Compound  Space group  Method  Enthalpy of formation [eV per atom]  experiment
Ga₅Al₃AsSb₇  Pmm2, No. 25  DFT (PBEsol)  -0.14  -
Sr₂TiNbO₆  P4/mmm, No. 123  r2SCAN+U  -3.33  -
Cu₂In₂O₅  Pna2₁, No. 33  r2SCAN meta-GGA  -1.35  -
CsCl-type YIr  -  revPBE+D3  -0.77  formation enthalpy = -132 kJ/mol (powder, direct synthesis calorimetry at 1473 K)
EuY3Se4  Pmmm  r2SCAN meta-GGA  -2.08  -
TiS₃  P2₁/m, No. 11  r2SCAN+rVV10  -1.16  -
Sc₄In₂N  I4/mmm, No. 139  SOGGA  -0.86  -
wesselsite (SrCuSi₄O₁₀)  -  r2SCAN meta-GGA  -2.81  -
Li3AlH6  R-3  r2SCAN meta-GGA  -0.34  formation enthalpy = -311 kJ/mol, or -0.3223 eV/atom (most negative of the experimental literature values in a review)
C6H8CuIN2  P21/c  r2SCAN+rVV10  -0.09  -
Cs2NaAlH6  Fm-3m  SevenNet-0 (machine-learned potential)  -0.27  -
Fe₂CrTi₂O₈  Pc, No. 7  r2SCAN+U  -2.49  -